Simulation summary

cubic SrMoO3 (Pm-3m) by PBEsol+DMFT -> electronic heat capacity coefficient γ 7.545 mJ/(mol K²) [experiment: SrMoO3 (Imma): Sommerfeld coefficient = 7.9 mJ/(mol K²) (roughly, from the heat capacity, on single crystals)]
Ru3Ti2Y (P4/mmm, no. 123) by DFT (r2SCAN) -> energy above hull 53 meV/atom, cohesive energy 6.01 eV/atom, states at Fermi level 0.32 per eV per atom, unenhanced Sommerfeld coefficient 4.50 mJ/(mol K²), density 8.43 g/cm³
Al5Fe9Y6 (I4/mcm, no. 140) by DFT (r2SCAN) -> energy above hull 16 meV/atom, cohesive energy 4.46 eV/atom, states at Fermi level 0.75 per eV per atom, unenhanced Sommerfeld coefficient 35.4 mJ/(mol K²), density 5.14 g/cm³
Mg8Pt (I4/mmm) by DFT (r2SCAN) -> energy above hull 68 meV/atom, cohesive energy 2.36 eV/atom, states at Fermi level 0.32 per eV per atom, unenhanced Sommerfeld coefficient 6.84 mJ/(mol K²), density 3.55 g/cm³, formation energy with spin-orbit coupling -0.199 eV/atom
EuOHBr (C2/m, no. 12) by DFT (r2SCAN) -> isochoric heat capacity (50 K) 32.4 J/(mol K), isochoric heat capacity (100 K) 51.2 J/(mol K), isochoric heat capacity (200 K) 70.4 J/(mol K), isochoric heat capacity (298 K) 79.2 J/(mol K), isochoric heat capacity (600 K) 88.0 J/(mol K), isochoric heat capacity (1000 K) 91.2 J/(mol K)
IrFe5Si2 (P-4m2, no. 115) by DFT (r2SCAN) -> energy above hull 11 meV/atom, cohesive energy 5.27 eV/atom, states at Fermi level 0.62 per eV per atom, unenhanced Sommerfeld coefficient 11.76 mJ/(mol K²), density 9.40 g/cm³, formation energy with spin-orbit coupling -0.294 eV/atom
WTeSe (P-6m2, no. 187) by r2SCAN+rVV10 -> vibrational entropy (50 K) 10.8 J/(mol K), vibrational entropy (100 K) 34.2 J/(mol K), vibrational entropy (200 K) 74.4 J/(mol K), vibrational entropy (298 K) 101.7 J/(mol K), vibrational entropy (600 K) 152.4 J/(mol K), vibrational entropy (1000 K) 190.2 J/(mol K)
Au4Ag3Cu2 (C2/m, no. 12) by DFT (r2SCAN) -> energy above hull 51 meV/atom, cohesive energy 3.36 eV/atom, states at Fermi level 0.26 per eV per atom, unenhanced Sommerfeld coefficient 5.58 mJ/(mol K²), density 14.12 g/cm³, formation energy with spin-orbit coupling -0.021 eV/atom
ZnRuFe2N (P4/mmm, no. 123) by DFT (r2SCAN) -> energy above hull 86 meV/atom, cohesive energy 4.40 eV/atom, states at Fermi level 0.55 per eV per atom, unenhanced Sommerfeld coefficient 6.55 mJ/(mol K²), density 8.38 g/cm³
CuRu5Y6 (Cmmm, no. 65) by DFT (r2SCAN) -> energy above hull 15 meV/atom, cohesive energy 5.32 eV/atom, states at Fermi level 0.51 per eV per atom, unenhanced Sommerfeld coefficient 14.5 mJ/(mol K²), density 7.75 g/cm³
Rb3Bi2As (C2/c) by r2SCAN+rVV10 -> energy above hull 50 meV/atom, cohesive energy 2.24 eV/atom, states at Fermi level 0.37 per eV per atom, unenhanced Sommerfeld coefficient 5.22 mJ/(mol K²), density 5.02 g/cm³, formation energy with spin-orbit coupling -0.475 eV/atom
KB3H8 (P21/m, no. 11) by DFT (r2SCAN) -> vibrational entropy (50 K) 19 J/(mol K), vibrational entropy (100 K) 53 J/(mol K), vibrational entropy (200 K) 104 J/(mol K), vibrational entropy (298 K) 146 J/(mol K), vibrational entropy (600 K) 252 J/(mol K), vibrational entropy (1000 K) 361 J/(mol K)